{"formula": "L12 Pt₃Mg", "observed": "Pt3Mg (P4/mmm): volume 14.00 Å³/atom (diffraction)", "xc": "AM05", "volume per atom [Å³/atom]": 15}